Formula  Space group  System  Theory  Remark  Formation energy [eV per atom]  measured
SnPb₂S₃  I4/mmm  -  PBE  doubtful: it includes the strain energy of another functional's geometry  -0.5  -
Li₃BF₆  C2  -  HSE06  -  -3.0  -
Na2LiBO3  P21/m  -  r²SCAN  -  -2.2  -
Ru2VGa  Cmcm  -  r²SCAN  -  -0.5  -
NaPdAu  Imma  -  r²SCAN  -  -0.3  -
HgZn2S2Te  P3m1  -  PBEsol  -  -0.4  -
ruthenium diboride (RuB₂)  Fddd  -  PBEsol  -  -0.2  -
chalcopyrite silver gallium telluride  -  -  r²SCAN+rVV10  -  -0.3  formation enthalpy = -140.2 kJ/mol
FeZnSi₂O₆  C2/c  -  r²SCAN+U  -  -2.5  -
Al₄Sc₃CaLi₂  P4/mmm  -  r²SCAN  -  -0.3  -
PtPd₂Ti  I4/mmm  -  r²SCAN  -  -0.7  -
serrabrancaite (MnPO₄·H₂O)  -  -  r²SCAN+U  -  -2.0  -
K2CuMnF6  Fmmm  -  r²SCAN+U  -  -2.7  -
IrW₂B₆  Cmcm  -  PBE  -  -0.3  -
PtMg₂  I4/mcm  -  r²SCAN  -  -0.7  formation enthalpy = -195.6 kJ/mol (powder, 298 K, solution calorimetry in tin)
wurtzite aluminum nitride  -  -  HSE06  -  -1.5  formation enthalpy = -318 kJ/mol, or -1.65 eV/atom (hexagonal, 298.15 K)
Cd2Zn2SnGeO8  Pmm2  -  PBE+D3(BJ)  -  -1.4  -
TeO2  P21/c  -  r²SCAN+rVV10  -  -1.0  TeO2 (P41212): formation enthalpy = -77.1 kcal/mol (298 K)
In₃P₂Sb  Imm2  -  PBEsol  -  -0.1  -
InCdAcO₄  Pnma  -  r²SCAN  -  -2.3  -
lanthanum nickel borocarbide (LaNi₂B₂C)  I4/mmm  -  r²SCAN  -  -0.5  -
Bi₂CdPd₅Mg₂  R3m  -  r²SCAN  -  -0.4  -
ScCsCl₃  P6₃/mmc  -  r²SCAN+rVV10  -  -2.4  -
SnTa₆Si₂  I4/mcm  -  r²SCAN  -  -0.3  -
Pt₃TaS₈  -  two-dimensional (2D) nanosheet  PET-OMAD-S (machine-learned potential)  -  -0.5  -
ordered Mg₀.₈Cd₀.₂S  R-3m  -  r²SCAN+rVV10  -  -1.5  -
NbBiBa₂O₆  R-3  -  r²SCAN+rVV10  -  -2.8  -
Bi₂BaO₆  P6₃/mcm  -  r²SCANh  -  -1.5  -
rhombohedral CuI  R-3m  -  optB86b-vdW  -  -0.1  CuI (marshite, F-43m): formation enthalpy = -0.351 eV/atom (298 K)
EuF2  Fm-3m  -  r²SCAN  -  -4.1  formation enthalpy = -1188 kJ/mol (298 K, Knudsen effusion with gas dissociation energy)
Hf3Pt  Pm-3n  -  PBE  -  -0.5  -
Al₂CuPt  P4/mmm  -  PBEsol  -  -0.6  -